Calculations on ordered Ga0.5In0.5P (P3m1, trigonal) with PET-OMAD-S (machine-learned potential) (remark: without LO-TO splitting) yield a highest Γ-point phonon frequency of 346 cm⁻¹. In the lab, Ga0.5In0.5P (alloy, F-43m) shows a highest zone-centre phonon of 372 cm⁻¹ (infrared transmission). Calculations on the Pt-Zr-Al compound Pt2ZrAl (P63/mmc, hexagonal) with GGA-PBE yield a calculated band gap E_g of 0.00 eV.